The element praseodymium has an ionization energy of 5.47 eV. The measured ionization energy of neodymium is 5.53 eV. For promethium, the ionization energy is 5.58 eV. The ionization energy of samarium is 5.64 eV. The ionization energy of europium is 5.67 eV. The ionization energy of gadolinium is 6.15 eV. The measured ionization energy of terbium is 5.86 eV. For dysprosium, the ionization energy is 5.94 eV. Holmium's ionization energy is 6.02 eV. The ionization energy of erbium is 6.11 eV.